crystal; space group; system; theory; remark; result; lab value
CoLaGe3; I4mm, tetragonal; -; r²SCAN; -; average volume per atom 18.5 A^3/atom; volume 18.67 Å³/atom (diffraction)
IrCo2Si3; P4/mmm; -; PET-OMAD-S (machine-learned potential); -; lowest zone-center optical phonon frequency (negative if imaginary) 51.48 cm-1; -
Cr3W(110) slab; Fm-3m, cubic; film 6.2 angstroms in thickness; PBEsol; doubtful; E_vac − E_F 4.95 eV; -
Pt2FeTi; Pmmn, orthorhombic; -; r²SCAN; -; formation energy -0.74 eV atom⁻¹; -
MoNbS4; Amm2, orthorhombic; -; HSE06+D3(BJ); -; calculated band gap E_g 0.00 eV; -
scandium niobate; C2/m, monoclinic; -; r²SCAN; -; "highest lattice vibrational frequency 997 cm-1; highest LO phonon frequency at Γ 997 cm-1; average phonon wavenumber 378 cm-1; Θ_D from the first moment of the phonon DOS 726 K; maximum phonon gap width Δω_max 0 cm-1; zero-point energy 70.4 meV per atom"; -
AcOsH5; Cmcm; -; r²SCAN; -; "E above hull 0.0 meV per atom; crystal binding energy relative to isolated atoms 3.85 eV atom⁻¹; calculated density 9.27 g/cm^3; formation enthalpy with spin-orbit coupling -0.511 eV atom⁻¹"; -
Pt9PdZr2; P4/mmm, tetragonal; -; r²SCAN; -; ⟨ε_2^inter⟩ (800–2500 nm) 37; -
Al2RbF7; P2/m, monoclinic; -; r²SCAN; -; "[101] hole mass 2.5 m₀; hole effective mass along the b axis 14 m₀; hole mass along an axis tilted 8° from [10−1] 25 m₀"; -
In3ScSe6; R3, rhombohedral; fixed ScIn3S6 cell; PBEsol; -; lowest zone-center optical phonon frequency (negative if imaginary) 37.00 cm-1; -
CdBiO2At; P21/m, monoclinic; -; r²SCAN+rVV10; -; "m_e* (⊥ bc) 0.28 m₀; electron mass parallel to the c-axis 0.49 m₀; electron effective mass m_e* along the b direction 1.1 m₀"; -
Al4ZnZr5; P4/mmm, tetragonal; -; r²SCAN; -; "Drude plasma frequency 4.50 eV; rms electron group velocity at E_F 4.45 ×10⁵ m/s; bulk resistivity × electron mean free path 11.5 ×10⁻¹⁶ Ω m²; plasma frequency along the direction where it is lowest 3.04 eV; highest plasma frequency ω_p in any direction 5.08 eV; resistivity–mean free path product along the best axis 9.06 ×10⁻¹⁶ Ω m²"; -
InAu4Ca3; R-3m, rhombohedral; -; r²SCAN; -; incompressibility 60 GPa; -
Ga4NAs2P; I-42m, tetragonal; -; HSE06; -; calculated direct band gap 0.961 eV; -
YSnF7; P21; -; r²SCAN; -; hole effective mass along the b axis 6.7 m₀; -
SnNi2Ba2SbGe4; Amm2, orthorhombic; fixed Ba2Pt2SnSbGe4 cell; PBEsol; -; lowest zone-center optical phonon frequency (negative if imaginary) 61.92 cm-1; -
Cd4Se3S; Pmn21; -; r²SCAN+rVV10 and r²SCAN; -; "piezoelectric stress coefficient e_33 maximized over crystal orientation 0.36 C/m²; largest longitudinal piezoelectric charge coefficient 8.6 pC/N; highest piezoelectric d constant for shear deformation 13.3 pC/N; absolute value of the hydrostatic piezoelectric charge coefficient 0.4 pC/N; maximum longitudinal piezoelectric voltage coefficient 94.4 mV m/N; max. thickness-mode k² 1.7 %"; -
Cu2RhMn; P4/mmm, tetragonal; -; r²SCAN; -; "PDOS(E_F) of manganese 3d orbitals per eV per atom of Mn 0.24; PDOS(E_F) of rhodium 4d orbitals per eV per atom of Rh 0.61; PDOS(E_F) of copper 3d orbitals per eV per atom of Cu 0.13"; -
Au2Rb6O; P21/c, monoclinic; -; r²SCAN; -; "average volume of rubidium atoms by Bader partitioning 38.6 Å³; average volume of gold atoms by Bader partitioning 62.0 Å³; average volume of oxygen atoms by Bader partitioning 21.1 Å³"; -
Cu (100) (Fm-3m) with a ZrO2 (100) (Pca21) overlayer; -; -; r²SCAN+rVV10; this method missed its lab check; static ε_zz of the film (z along the normal) 21.0; -
AlSc2CaO; P4/mmm, tetragonal; -; r²SCAN; -; "shear modulus of elasticity 63.7 GPa; Young's modulus of elasticity 154 GPa; negative ratio of transverse to axial strain 0.21; calculated density 3.14 g/cm^3; bulk modulus B 87.5 GPa; elastic anisotropy (universal index) 0.20"; -
AlCoMnTa; F-43m, cubic; mobile holes (h⁺); HSE06 with spin–orbit coupling; -; "Seebeck coefficient S at T = 900 K and doping concentration 1e+18 cm⁻³ 717 μV/K; Seebeck coefficient S at T = 900 K and doping concentration 1e+19 cm⁻³ 528 μV/K; Seebeck coefficient S at T = 900 K and doping concentration 1e+20 cm⁻³ 337 μV/K; Seebeck coefficient S at T = 900 K and doping concentration 1e+21 cm⁻³ 185 μV/K"; -
ScRh3Al2; P4/mmm; -; r²SCAN; -; "EFG V_zz (Sc) 0.49 ×10²¹ V/m²; Sc-site field-gradient asymmetry parameter 0.00; modulus of the scandium nuclear quadrupole coupling e²Qq/h 2.62 MHz; highest pure quadrupole resonance frequency of scandium 0.562 MHz; EFG V_zz (Al) -0.50 ×10²¹ V/m²; Al-site field-gradient asymmetry parameter 0.00"; -
Sc2GeO5; C2/c, monoclinic; -; r²SCAN; -; formation energy -3.07 eV atom⁻¹; -
ZnLa8; I4/mmm, tetragonal; -; r²SCAN; -; "EFG V_zz (Zn) 1.27 ×10²¹ V/m²; Zn-site field-gradient asymmetry parameter 0.00; modulus of the zinc nuclear quadrupole coupling e²Qq/h 3.75 MHz; highest pure quadrupole resonance frequency of zinc 1.12 MHz"; -
barium hexaselenohypodiphosphate; R-3, rhombohedral; -; r²SCAN+rVV10; -; calculated density 4.77 g/cm^3; -
AgLa2O2; I4/mmm, tetragonal; -; r²SCAN; -; "reflectivity for light of wavelength 450 nm 25 %; reflectivity for light of wavelength 550 nm 22 %; reflectivity for light of wavelength 633 nm 24 %; reflectivity for light of wavelength 650 nm 23 %"; -
Fe2LaSr2O7; I4/mmm, tetragonal; -; r²SCAN+U; -; "imaginary part of the interband dielectric function at 3 eV 2.1; imaginary part of the interband dielectric function at 5 eV 1.4"; -
Zr3NiAl3Si2; P-62m; -; r²SCAN; -; "4d orbital population per Zr atom (occupied states) 3.2; occupied Zr 4d band center relative to the Fermi level -2.43 eV; 3d orbital population per Ni atom (occupied states) 8.9; occupied Ni 3d band center relative to the Fermi level -2.47 eV; 3p orbital population per Al atom (occupied states) 2.3; occupied Al 3p band center relative to the Fermi level -3.83 eV"; -
CsAs4O6I; P6/mmm; -; r²SCAN+rVV10; -; "mean force-constant self-term for Cs 35 N/m; mean force-constant self-term for As 357 N/m; mean force-constant self-term for O 228 N/m; mean force-constant self-term for I 34 N/m"; -
NiKO2; C2/m, monoclinic; -; r²SCAN; -; incompressibility 112 GPa; -
Bi2BaB4O10; P21/c, monoclinic; V_{Bi}, 4e (0.27, 0.65, 0.63), under optimal growth conditions for forming this defect; r²SCAN with HSE06 band edges; -; charge-state -3 formation energy (E_F at the VB maximum) 9.48 eV; -